| formula | symmetry | system | functional | remark | result | expt. |
|---|---|---|---|---|---|---|
| ZrPt3S8 | P-3m1 | - | HSE | - | calculated E_g (direct) 1.611 eV; hole effective mass (harmonic mean over directions) 1.439 m_0 | - |
| K2Pt(NO2)4Cl2 | P21/c | - | HSE | - | calculated band gap E_g 3.31 eV | - |
| ordered HfGa0.75Al0.25 | Pmm2 | - | r²SCAN | - | imaginary part of the dielectric constant due to interband transitions at 0.5 eV 26; imaginary part of the dielectric constant due to interband transitions at 0.75 eV 27; imaginary part of the dielectric constant due to interband transitions at 1 eV 25; imaginary part of the dielectric constant due to interband transitions at 1.25 eV 22; imaginary part of the dielectric constant due to interband transitions at 1.5 eV 18; imaginary part of the dielectric constant due to interband transitions at 2 eV 13 | - |
| AlSiSe3 | P-31m | hole carriers | r2SCAN+SOC | - | S (300 K, doping 1e+18 cm⁻³) 677 uV/K; S (300 K, doping 1e+19 cm⁻³) 478 uV/K; S (300 K, doping 1e+20 cm⁻³) 281 uV/K; S (300 K, doping 1e+21 cm⁻³) 89 uV/K | - |
| Hf3Zr3Sn2 | Pmmm | - | r²SCAN | - | plasma frequency ω_p 3.50 eV; rms Fermi velocity ⟨v_F²⟩^(1/2) 3.52 ×10⁵ m/s; λ × ρ_0 15.3 ×10⁻¹⁶ Ω m²; lowest plasma frequency ω_p 3.40 eV; ħω_p (max) 3.61 eV; resistivity × MFP along the best axis 14.6 ×10⁻¹⁶ Ω m² | - |
| wolframite-type NiMoO4 | - | - | HSE | - | calculated direct band gap 3.50 eV; crystal density 5.73 g/cm3; energy relative to the most stable decomposition products 27 meV per atom | band gap = 1.7 eV (polycrystal, 295 K, optical reflectance edge) |
| Ag3InF6 | R-3c | - | r²SCAN | - | convex hull distance ΔE_hull 33 meV per atom; cohesive energy per atom 3.43 eV atom⁻¹; crystal density 5.83 g/cm3 | - |
| ZnCrP2O7 | P-1 | - | r2SCAN+U | - | second-order elastic constant C24 -6.7 GPa; second-order elastic constant C25 22.8 GPa; second-order elastic constant C26 11.3 GPa; second-order elastic constant C34 -11.3 GPa; second-order elastic constant C35 26.8 GPa; second-order elastic constant C36 -11.6 GPa | - |
| BaSr2Ga | Cmcm | - | r²SCAN | - | resistivity–mean free path product along the worst axis 172 ×10⁻¹⁶ Ω m²; transport spin polarisation -21 % | - |
| Pb2Bi2Se5 | P-3m1 | - | r2SCAN+SOC | The undoped crystal's own electrons and holes change the coefficient by 10 μV/K or more up to 10¹⁸ per cm³ at 300 K, up to 10¹⁹ at 600 K and up to 10²⁰ at 900 K, and the second set's often at heavier doping and lower temperature too. Those values hang on the gap, and on giving electrons and holes the same relaxation time. r2SCAN usually makes a gap too narrow. HSE06 gives these bands a gap of 0.30 eV | Seebeck coefficient S of the undoped material at 300 K -81 uV/K | - |
| Ca5SnS6 | C2/m | 119Sn Mössbauer resonance | r²SCAN | - | δ(Sn) relative to CaSnO3 or SnO2 4.14 mm/s; tin quadrupole splitting Δ -0.03 mm/s; electric field gradient V_zz at Sn 0.41 ×10²¹ V/m²; η_Q(Sn) 0.01 | - |
| Sr3C3Te | P-6m2 | - | r²SCAN | - | ω_LO,max 1728 cm-1 | - |
| Ta2Pt3Se8 | Pbam | Se vacancy (V_Se), 4h site at (0.07, 0.37, 0.5), under the most favorable growth conditions for the defect | r2SCAN with HSE06 band edges | - | formation energy in the 0 charge state with the Fermi level at the valence band maximum 1.64 eV; formation energy in the -1 charge state with the Fermi level at the valence band maximum 3.07 eV | - |
| MnSn2Cl6 | P42/mnm | - | r2SCAN+U+rVV10 | - | Mn–Cl nearest-neighbor distance 2.54 Å; Sn–Cl nearest-neighbor distance 2.81 Å | - |
| ZrGe2 | P6222 | - | r²SCAN | - | volume 18.1 A^3/atom | ZrGe2 (Cmcm): volume = 17.78 Å³/atom (diffraction) |
| NaNdO2 | I41/amd | - | r²SCAN | - | magnitude of C_Q(O) 1.01 MHz; highest O NQR frequency 0.277 MHz | - |
| Ti(PO4)F | C2/c | electron carriers | HSE06+SOC | - | S (900 K, doping 1e+18 cm⁻³) -815 uV/K; S (900 K, doping 1e+19 cm⁻³) -617 uV/K; S (900 K, doping 1e+20 cm⁻³) -419 uV/K; S (900 K, doping 1e+21 cm⁻³) -224 uV/K | - |
| Sb2Te3(0001)/Sb2Te2Se(0001) interface | - | - | r2SCAN+rVV10 | - | work per unit area to separate the interface into two free surfaces 0.33 J m-2; minimum interfacial distance 3.94 Å; interfacial dipole 0.02 eV | - |
| Fe3CoSi4 | R3 | - | MACE-MPA-0 (machine-learned potential) | - | volume 10.7 A^3/atom | - |
| YMg2GaGe2 | Pmc21 | - | r²SCAN | - | Ga–Ge nearest-neighbor distance 2.68 Å; Mg–Ge nearest-neighbor distance 2.71 Å; Y–Ge nearest-neighbor distance 2.93 Å | - |
| Rb3Hg2F9 | P-3m1 | - | r²SCAN | - | convex hull distance ΔE_hull 46 meV per atom; cohesive energy per atom 2.82 eV atom⁻¹; crystal density 5.34 g/cm3; formation energy per atom including spin-orbit coupling -2.031 eV atom⁻¹ | - |
| Ta6IrRh | Pm-3 | - | GGA-PBEsol | - | volume 16.7 A^3/atom | - |
| Pd3Sn(110)/Ca3AsN(100) interface | - | - | r2SCAN+rVV10 | this method failed a lab check: work of separation | work per unit area to separate the interface into two free surfaces 2.35 J m-2 | - |
| GaAs | - | substitutional N impurity at the As site next to a substitutional Te impurity at the As site (N_As–Te_As) | HSE | - | binding energy for N_As× + Te_As• ⇌ (N_As-Te_As)• (isolated defects minus complex) 0.07 eV | - |
| Pt(110)/GaAs(110) interface | - | - | r2SCAN+rVV10 | - | minimum interfacial distance 2.36 Å; interfacial dipole 0.669 eV | - |
| Ag2InGaSe4 | I-4 | (101) surface, ending in Se over Ga, Se and In, from the bulk band edges | HSE | - | surface ionisation energy 6.07 eV | - |
| MnFe2B2 | Cmmm | - | r²SCAN | - | E_FM − E_min (minimum over collinear and non-collinear orders) 0.0 meV per magnetic atom | - |
| Cd3O2S | Cc | Li on Cd's site, site 4a at 0.06 0.4 0.04 | HSE | - | (0/−1) CTL above the VBM 0.44 eV; (0/−1) CTL below the CBM 0.70 eV | - |
| Zr2MnIr3 | R-3m | - | r2SCAN+SOC | - | orbital moment μ_L of Mn for spins parallel to [0.50 1 −0.33] 0.053 Bohr magnetons; orbital moment μ_L of Zr for spins parallel to [0.50 1 0.45] 0.000 Bohr magnetons; orbital moment μ_L of Mn for spins parallel to [0.50 1 0.45] 0.050 Bohr magnetons | - |
| LaYO3 | Ibca | interchange of one La atom and one Y atom, charge: 0 | r²SCAN | - | energy cost of swapping two nearby atoms -0.12 eV | - |
| TiAl(101)/ScAl3C3(0001) interface | - | - | r2SCAN+rVV10 | - | minimum interfacial distance 2.85 Å; interfacial dipole 2.03 eV | - |
| antifluorite Mg2Si | - | neutral Mg vacancy (V_Mg), magnesium chemical potential at its upper limit | r²SCAN | - | E_f (unrelaxed) 2.20 eV; variation of the total magnetic moment 0.0 Bohr magnetons | - |